First-principles data

Formula & Space group & System & measured & Method & Result \\
\hline
tetragonal AlCo₂Nb & P4/mmm, No. 123 & - & - & PBEsol & lowest ω_opt(Γ) (< 0 if imaginary) 166.7 cm^-1; phonon contribution to the basal-plane electrical resistivity at room temperature 22.52 uOhm cm; c-axis electron-phonon resistivity at room temperature 18.62 uOhm cm; λep 1.317; average distance an electron travels between collisions at room temperature 6.635 nm \\
MgSiO3 & R-3c & - & MgSiO3 (Pbca): electronic permittivity 2.76 (along a, 60 K, polarised infrared reflectance); MgSiO3 (clinoenstatite, P21/c): refractive index 1.654 (at 589 nm); MgSiO3 (enstatite, Pbca): thermal conductivity 4.34 W/(m K) (293 K), size of the birefringence 0.01 (at 589 nm) & PBEsol & lowest ω_opt(Γ) (< 0 if imaginary) 76.28 cm^-1; average high-frequency dielectric constant 3.288; κL,c(300 K) 3.696 W m-1 K-1; n_avg (long-wavelength limit, mean over directions) 1.813; birefringence (ne − no) 0.004 \\
TiMoN2 & P-6m2 & - & - & PBEsol & lowest ω_opt(Γ) (< 0 if imaginary) 184.0 cm^-1; phonon contribution to the basal-plane electrical resistivity at room temperature 49.93 uOhm cm; c-axis electron-phonon resistivity at room temperature 77.24 uOhm cm; λep 0.823; average distance an electron travels between collisions at room temperature 2.171 nm \\
Pb2ZnSe2Te & I4/mmm & - & - & LDA & lowest ω_opt(Γ) (< 0 if imaginary) -64.72 cm^-1 \\
Ti3AlC & Pm-3m & - & - & r²SCAN & lowest ω_opt(Γ) (< 0 if imaginary) 223.0 cm^-1 \\
trigonal Zr₂HfN₃ & P3̄m1, No. 164 & - & - & r²SCAN & lowest ω_opt(Γ) (< 0 if imaginary) 119.8 cm^-1; phonon contribution to the basal-plane electrical resistivity at room temperature 16.89 uOhm cm; c-axis electron-phonon resistivity at room temperature 17.95 uOhm cm; λep 0.872; average distance an electron travels between collisions at room temperature 4.517 nm \\
rhombohedral Al₂ScYN₄ & R3̄m, No. 166 & - & - & PET-MAD-S 1.6 (machine-learned potential) & lowest ω_opt(Γ) (< 0 if imaginary) 120.4 cm^-1 \\
cubic NbKCl₆ & F4̄3m, No. 216 & (001)-plane biaxial strain: +1.6% & - & LDA & lowest ω_opt(Γ) (< 0 if imaginary) -35.69 cm^-1 \\
hexagonal CdScGe & P6₃mc, No. 186 & - & - & SevenNet-l3i5 (machine-learned potential) & lowest ω_opt(Γ) (< 0 if imaginary) 86.03 cm^-1 \\
HfW3Al2C2 & P3m1 & - & - & PET-OMat-S (machine-learned potential) & lowest ω_opt(Γ) (< 0 if imaginary) 55.35 cm^-1 \\
rhombohedral Ca₂NCl & R3̄m, No. 166 & using the Sr₂NCl cell parameters & - & PBEsol & lowest ω_opt(Γ) (< 0 if imaginary) 59.76 cm^-1 \\
CuAu-I Ga₀.₅Al₀.₅As & - & (110)-plane biaxial strain: +2.4% & unstrained Ga0.5Al0.5As (alloy, F-43m): thermal conductivity 11 W/(m K) (alloy) & PBEsol & lowest ω_opt(Γ) (< 0 if imaginary) 82.77 cm^-1; directionally averaged lattice thermal conductivity κL at room temperature 32.46 W m-1 K-1; lattice contribution to the thermal conductivity normal to the c axis at room temperature 33.74 W m-1 K-1; κL,c(300 K) 29.91 W m-1 K-1; direction-averaged lattice contribution to the thermal conductivity at room temperature with every element isotopically pure 32.88 W m-1 K-1 \\